Simulation summary

Formula & Symmetry & Case & observed & Method & Remark & Result \\
\hline
Mo3GaC2 & P63/mmc, #194 & - & - & DFT-PBEsol & - & min. optical phonon freq. at Γ (imag. as negative) 54.16 1/cm \\
Hf5Mn4Cu & P4/mmm & - & - & DFT-r2SCAN & doubtful & orbital magnetic moment of the most magnetic element -0.067 Bohr magnetons \\
Ta4WRu & P4/mmm & - & - & rMS-RPBEl & - & volume per atom 16.7 Å³ per atom \\
melt-quenched amorphous ZrO2–GeO2–HfO2 (90 mol% ZrO2, 5 mol% GeO2, 5 mol% HfO2) & - & - & - & r2SCAN+rVV10 & a learned potential made the glass & specific heat capacity in the harmonic approximation at 100 K 0.171 J g⁻¹ K⁻¹; specific heat capacity in the harmonic approximation at 150 K 0.271 J g⁻¹ K⁻¹; specific heat capacity in the harmonic approximation at 200 K 0.348 J g⁻¹ K⁻¹; specific heat capacity in the harmonic approximation at 250 K 0.405 J g⁻¹ K⁻¹; specific heat capacity in the harmonic approximation at 300 K 0.447 J g⁻¹ K⁻¹; specific heat capacity in the harmonic approximation at 400 K 0.499 J g⁻¹ K⁻¹ \\
Dy5Sb3 & P63/mcm, #193 & - & - & r2SCAN+rVV10 & metallic, and in good metals electrons carry most of the heat & B/G ratio 1.75; longitudinal speed of sound 3.82 km/s; shear sound velocity 2.17 km/s; Debye sound velocity vD 2.42 km/s; Debye temperature 240 K; minimum lattice thermal conductivity 0.51 W/(m K) \\
rock-salt TaC & Fm-3m, #225 & biaxially strained by -1.5% in the (110) plane & - & DFT-r2SCAN & - & min. optical phonon freq. at Γ (imag. as negative) 541.6 1/cm \\
(010)-oriented Sr2MnWO6 surface & P21/c, #14 & terminated by O over O, from the bulk band edges & - & r2SCAN+U & - & surface electron affinity (EA) 3.03 eV \\
CuInGa2 & Cmcm & - & - & DFT-r2SCAN & - & partial DOS of Cu 3d states at EF per eV and Cu atom 0.12; partial DOS of In 5s states at EF per eV and In atom 0.15; partial DOS of In 5p states at EF per eV and In atom 0.27; partial DOS of Ga 4s states at EF per eV and Ga atom 0.15; partial DOS of Ga 4p states at EF per eV and Ga atom 0.27 \\
SrGeRuO6 & P-31c, #163 & - & - & DFT-r2SCAN & - & pressure derivative of the band gap -6.0 meV/GPa; calculated dE_g/d ln V 0.58 eV; calculated logarithmic volume derivative of the minimum direct bandgap 0.56 eV; logarithmic volume derivative of the magnetic moment 0.09; bulk modulus −V(∂P/∂V) 95.9 GPa \\
C14H18Cl2N2S2 & P21/c, #14 & - & - & r2SCAN+rVV10 & - & number of electrons in occupied 2p states per C atom 2.8; VBM-referenced center of mass of the occupied C 2p partial DOS -5.49 eV; number of electrons in occupied 1s states per H atom 0.6; VBM-referenced center of mass of the occupied H 1s partial DOS -6.10 eV; number of electrons in occupied 2p states per N atom 3.5; VBM-referenced center of mass of the occupied N 2p partial DOS -7.16 eV \\
LiMg4Os2H13 & P63/mmc & Os vacancy & - & r2SCAN with HSE06 band edges & further charges may be stable & ε(2+/0) − Ev 2.48 eV; Ec − ε(2+/0) 2.11 eV; ε(0/2−) − Ev 3.35 eV; Ec − ε(0/2−) 1.23 eV \\
TaPd2Au6 & C2/m & - & - & DFT-r2SCAN & - & modulus of elasticity in shear 36.2 GPa; Young's modulus (Y) 101 GPa; Poisson coefficient 0.40; D_calc 17.2 g/cm^3; bulk modulus −V(∂P/∂V) 166 GPa; A^U 0.93 \\
Fm-3m NaCl(100) on Pnma Nd2S3(100) & - & - & - & r2SCAN+rVV10 with HSE06 band edges & 4f levels left out & valence band offset ΔEv (positive if lower in the substrate) -1.74 eV; conduction band offset ΔEc (positive if lower in the substrate) 3.51 eV \\
Rb3ZnSbSe & R3m & - & - & DFT-r2SCAN & - & modulus of elasticity in shear 3 GPa; Young's modulus (Y) 8 GPa \\
MgCrV(PO4)2F2 & P-1, #2 & - & - & r2SCAN+U shifted to the HSE06 gap & - & n(589 nm) at 59° from the a axis 1.67; n(589 nm) at 31° from the a axis 1.73; n(589 nm) at 15° from the b axis 1.81 \\
BaMg2Cu2 & I4/mmm & - & - & DFT-r2SCAN & - & min. optical phonon freq. at Γ (imag. as negative) 93.50 1/cm \\
PbFCl-type CaBrF & P4/nmm, #129 & - & - & r2SCAN+rVV10 & - & volume per atom 19.8 Å³ per atom \\
Fd-3m MgAl2O4(100) on I41/a BaMoO4(001) & - & - & - & r2SCAN+rVV10 with HSE06 band edges & - & valence band offset ΔEv (positive if lower in the substrate) 0.557 eV; conduction band offset ΔEc (positive if lower in the substrate) 2.30 eV \\
(101)-oriented Ga2O3 surface & Fddd, #70 & - & - & DFT-r2SCAN & - & γ_surf 0.73 J/m^2 \\
Li3AlN2 & Ia-3 & Fe on Li's site & - & DFT-HSE06 & - & ε(2+/+) − Ev 1.03 eV; Ec − ε(2+/+) 3.12 eV; ε(+/0) − Ev 3.02 eV; Ec − ε(+/0) 1.13 eV \\
VTeSe & P2/m, #10 & - & - & HSEsol & - & N(E) within ~0.4 eV of EF 0.246 states/eV per atom; spin polarization P close to the Fermi level 49.21 %; max. atomic spin moment ms 1.722 Bohr magnetons \\
TlIF6 & R-3m & - & - & DFT-r2SCAN & - & formation energy per atom -1.63 eV per atom \\
TeF4 & P212121, #19 & - & - & r2SCAN+rVV10 & - & second-order elastic constant C11 30.0 GPa; second-order elastic constant C12 21.4 GPa; second-order elastic constant C13 3.8 GPa; second-order elastic constant C22 40.3 GPa; second-order elastic constant C23 14.5 GPa; second-order elastic constant C33 41.9 GPa \\
(011)-oriented HfTi2N2 surface & Immm, #71 & terminated by Ti over N & - & DFT-r2SCAN & - & scalar surface stress ½ Tr f (positive if tensile) 2.8 N/m \\
BiGaO3 & Cm & - & - & DFT-HSE06 & - & optical dielectric constant 4.83; n 2.20; birefringence 0.197; sub-gap reflectivity R 0.140; optical polarizability 8.72 Å³ per formula unit \\
Nb7Ge3 & P63/mmc, #194 & - & - & DFT-r2SCAN & - & magnetic moment per atom 0.00 Bohr magnetons per atom \\
CaLa2N & P-3m1, #164 & - & - & r2SCAN+rVV10 & - & interband ε2 at 0.5 eV 57; interband ε2 at 0.75 eV 41; interband ε2 at 1 eV 25; interband ε2 at 1.25 eV 22; interband ε2 at 1.5 eV 20; interband ε2 at 2 eV 6.8 \\
La2MoN3 & Immm, #71 & - & - & DFT-r2SCAN & - & Mo NQCC (absolute value) 12.1 MHz; highest pure quadrupole resonance frequency of molybdenum 3.58 MHz \\
AlB2 & P6/mmm, #191 & substitutional O on the B site, 3.12% O doping & - & DFT-PBEsol & - & N(E) within ~0.4 eV of EF 0.139 states/eV per atom \\
La3Hf/a-SiO2 interface & - & - & - & DFT-r2SCAN & a learned potential made the glass & effective gate work function φm,eff 3.174 eV; vacuum work function of the separated metal slab 2.699 eV \\
chalcopyrite BeSiAs2 & I-42d & - & - & r2SCAN+rVV10 & - & bulk modulus B0 86 GPa \\
EuBi2O4Br & P4/mmm & - & volume 17.46 Å³/atom (diffraction) & DFT-r2SCAN & - & volume per atom 17.8 Å³ per atom \\